ordered Mg₀.₅Zn₀.₅O (Cm)
functional: DFT (PBEsol)
isotropically averaged linear thermal expansion coefficient (TEC) at 300 K: 4.141 ppm/°C
overall Grueneisen parameter (T = 300 K): 0.611
C_p at 300 K: 38.48 J/(mol K)
entropy S at T = 298.15 K: 37.80 J/(mol K)

ordered Cs₀.₇₅Rb₀.₂₅H (Pm-3m)
functional: DFT (PBEsol)
remark: doubtful
isotropically averaged linear thermal expansion coefficient (TEC) at 300 K: 38.16 ppm/°C
overall Grueneisen parameter (T = 300 K): 1.089
C_p at 300 K: 41.64 J/(mol K)
entropy S at T = 298.15 K: 71.06 J/(mol K)

B2 AlRh (Pm-3m)
functional: PET-OMAD-S (machine-learned potential)
isotropically averaged linear thermal expansion coefficient (TEC) at 300 K: 9.518 ppm/°C
overall Grueneisen parameter (T = 300 K): 1.919
C_p at 300 K: 45.38 J/(mol K)
entropy S at T = 298.15 K: 50.66 J/(mol K)

Si3C5 (P-43m)
functional: DFT-LDA
isotropically averaged linear thermal expansion coefficient (TEC) at 300 K: 2.401 ppm/°C
overall Grueneisen parameter (T = 300 K): 0.812
C_p at 300 K: 99.44 J/(mol K)
entropy S at T = 298.15 K: 56.840 J/(mol K)

KTaO3 (Pm-3m)
functional: DFT (PBEsol)
isotropically averaged linear thermal expansion coefficient (TEC) at 300 K: 6.321 ppm/°C
overall Grueneisen parameter (T = 300 K): 1.467
C_p at 300 K: 101.65 J/(mol K)
entropy S at T = 298.15 K: 108.45 J/(mol K)
measured: linear thermal expansion coefficient 6.8 10⁻⁶/K (single crystal), Grüneisen parameter 1.4 (cubic perovskite, 298 K), heat capacity 100 J/(mol K) (powder, 303.15 K, differential scanning calorimetry)

rock-salt BrK, at 1.5 GPa
functional: DFT (PBE)
isotropically averaged linear thermal expansion coefficient (TEC) at 300 K: 27.61 ppm/°C
overall Grueneisen parameter (T = 300 K): 1.433
C_p at 300 K: 50.64 J/(mol K)
entropy S at T = 298.15 K: 92.64 J/(mol K)
measured: BrK (Fm-3m) at ambient pressure: heat capacity 12.82 cal/(mol K) (298 K); BrK (cubic, Fm-3m) at ambient pressure: linear thermal expansion coefficient 43 10⁻⁶/K (single crystal), standard entropy 95.9 J/(mol K) (298 K); BrK (rock-salt, Fm-3m) at ambient pressure: Grüneisen parameter 1.46 (thermodynamic, from thermal expansion, compressibility and specific heat)

AsB₂N (P-4m2)
functional: PET-OMAD-S (machine-learned potential)
isotropically averaged linear thermal expansion coefficient (TEC) at 300 K: 5.576 ppm/°C
overall Grueneisen parameter (T = 300 K): 1.219
C_p at 300 K: 61.68 J/(mol K)
entropy S at T = 298.15 K: 47.44 J/(mol K)

B1 CHf
functional: DFT (PBEsol)
isotropically averaged linear thermal expansion coefficient (TEC) at 300 K: 5.324 ppm/°C
overall Grueneisen parameter (T = 300 K): 1.594
C_p at 300 K: 37.90 J/(mol K)
entropy S at T = 298.15 K: 38.80 J/(mol K)
measured: linear thermal expansion coefficient 6.73 10⁻⁶/K (face-centred cubic), heat capacity 37.5 J/(mol K) (298 K), standard entropy 41.21 J/(mol K) (298 K)

CuY₂Zn (Fm-3m)
functional: DFT (PBEsol)
isotropically averaged linear thermal expansion coefficient (TEC) at 300 K: 13.08 ppm/°C
overall Grueneisen parameter (T = 300 K): 1.426
C_p at 300 K: 101.32 J/(mol K)
entropy S at T = 298.15 K: 173.20 J/(mol K)

rock-salt ClRb, at 1 GPa
functional: PET-OMAD-S (machine-learned potential)
isotropically averaged linear thermal expansion coefficient (TEC) at 300 K: 29.11 ppm/°C
overall Grueneisen parameter (T = 300 K): 1.524
C_p at 300 K: 50.78 J/(mol K)
entropy S at T = 298.15 K: 91.84 J/(mol K)
measured: ClRb (Fm-3m) at ambient pressure: linear thermal expansion coefficient 36 10⁻⁶/K (300 K), heat capacity 51.2 J/(mol K) (298 K); ClRb (cubic, Fm-3m) at ambient pressure: standard entropy 96 J/(mol K) (298 K); ClRb (rock salt, Fm-3m) at ambient pressure: Grüneisen parameter 1.606 (295 K)

ordered Zn₀.₅Cd₀.₅Te (P-4m2)
functional: DFT (PBEsol)
isotropically averaged linear thermal expansion coefficient (TEC) at 300 K: 6.748 ppm/°C
overall Grueneisen parameter (T = 300 K): 0.721
C_p at 300 K: 48.60 J/(mol K)
entropy S at T = 298.15 K: 88.38 J/(mol K)

diamond-cubic Ge (Fd-3m)
functional: DFT (PBEsol)
isotropically averaged linear thermal expansion coefficient (TEC) at 300 K: 6.206 ppm/°C
overall Grueneisen parameter (T = 300 K): 0.750
C_p at 300 K: 23.24 J/(mol K)
entropy S at T = 298.15 K: 32.38 J/(mol K)
measured: linear thermal expansion coefficient 6 10⁻⁶/K (diamond, 298 K), Grüneisen parameter 0.76 (high-temperature value, thermal expansion), heat capacity 22.5 J/(mol K) (historical 1886 measurement), standard entropy 31.1 J/(mol K) (cubic, 298 K)

BrCl₃H₄Sr₄ (I4mm)
functional: PET-OMAD-S (machine-learned potential)
isotropically averaged linear thermal expansion coefficient (TEC) at 300 K: 21.79 ppm/°C
overall Grueneisen parameter (T = 300 K): 1.651
C_p at 300 K: 228.6 J/(mol K)
entropy S at T = 298.15 K: 325.4 J/(mol K)

B2 AlNi (Pm-3m)
functional: DFT (PBEsol)
isotropically averaged linear thermal expansion coefficient (TEC) at 300 K: 11.70 ppm/°C
overall Grueneisen parameter (T = 300 K): 1.913
C_p at 300 K: 45.86 J/(mol K)
entropy S at T = 298.15 K: 51.16 J/(mol K)
measured: linear thermal expansion coefficient 15.3 10⁻⁶/K (mean up to 1000 C), heat capacity 45.9 J/(mol K) (300 K), standard entropy 12.93 cal/(mol K) (CsCl type, 298 K)

cubic CdSe (F-43m)
functional: DFT (PBEsol)
isotropically averaged linear thermal expansion coefficient (TEC) at 300 K: 3.691 ppm/°C
overall Grueneisen parameter (T = 300 K): 0.411
C_p at 300 K: 48.18 J/(mol K)
entropy S at T = 298.15 K: 86.04 J/(mol K)
measured: CdSe (P63mc): linear thermal expansion coefficient 3.8 10⁻⁶/K (300 K), heat capacity 11.855 cal/(mol K) (298 K); CdSe (hexagonal, P63mc): standard entropy 83.3 J/(mol K) (298 K)

cubic PZr
functional: DFT (PBEsol)
isotropically averaged linear thermal expansion coefficient (TEC) at 300 K: 8.369 ppm/°C
overall Grueneisen parameter (T = 300 K): 1.782
C_p at 300 K: 45.52 J/(mol K)
entropy S at T = 298.15 K: 54.02 J/(mol K)

rock-salt HRb
functional: DFT (PBEsol)
remark: doubtful
isotropically averaged linear thermal expansion coefficient (TEC) at 300 K: 37.50 ppm/°C
overall Grueneisen parameter (T = 300 K): 1.127
C_p at 300 K: 40.60 J/(mol K)
entropy S at T = 298.15 K: 62.86 J/(mol K)

ordered TaAs₀.₂₅P₀.₇₅ (C2)
functional: PET-OMAD-S (machine-learned potential)
isotropically averaged linear thermal expansion coefficient (TEC) at 300 K: 5.976 ppm/°C
overall Grueneisen parameter (T = 300 K): 1.514
C_p at 300 K: 44.54 J/(mol K)
entropy S at T = 298.15 K: 53.28 J/(mol K)

AlN (F-43m)
functional: PET-OMAD-S (machine-learned potential)
isotropically averaged linear thermal expansion coefficient (TEC) at 300 K: 3.198 ppm/°C
overall Grueneisen parameter (T = 300 K): 0.765
C_p at 300 K: 30.90 J/(mol K)
entropy S at T = 298.15 K: 21.16 J/(mol K)
measured: AlN (P63mc): linear thermal expansion coefficient 4.6 10⁻⁶/K (98% AlN ceramic), heat capacity 30.1 J/(mol K) (300 K), standard entropy 4.816 cal/(mol K) (298 K)

Al₃Rh₄Zn (Im-3m)
functional: DFT (PBEsol)
isotropically averaged linear thermal expansion coefficient (TEC) at 300 K: 8.667 ppm/°C
overall Grueneisen parameter (T = 300 K): 1.920
C_p at 300 K: 183.60 J/(mol K)
entropy S at T = 298.15 K: 209.68 J/(mol K)

CaCdO₂ (P4/mmm)
functional: PET-OMAD-S (machine-learned potential)
isotropically averaged linear thermal expansion coefficient (TEC) at 300 K: 12.13 ppm/°C
overall Grueneisen parameter (T = 300 K): 1.639
C_p at 300 K: 88.72 J/(mol K)
entropy S at T = 298.15 K: 99.68 J/(mol K)

B2 AlIr, at 2.5 GPa
functional: DFT (PBEsol)
isotropically averaged linear thermal expansion coefficient (TEC) at 300 K: 7.286 ppm/°C
overall Grueneisen parameter (T = 300 K): 2.041
C_p at 300 K: 45.18 J/(mol K)
entropy S at T = 298.15 K: 53.60 J/(mol K)

Sc2SeS (P4/mmm)
functional: DFT (PBEsol)
isotropically averaged linear thermal expansion coefficient (TEC) at 300 K: 14.26 ppm/°C
overall Grueneisen parameter (T = 300 K): 2.019
C_p at 300 K: 96.20 J/(mol K)
entropy S at T = 298.15 K: 123.28 J/(mol K)

ordered AlSb₀.₇₅P₀.₂₅ (P-43m)
functional: DFT (PBE)
isotropically averaged linear thermal expansion coefficient (TEC) at 300 K: 4.782 ppm/°C
overall Grueneisen parameter (T = 300 K): 0.592
C_p at 300 K: 45.06 J/(mol K)
entropy S at T = 298.15 K: 61.02 J/(mol K)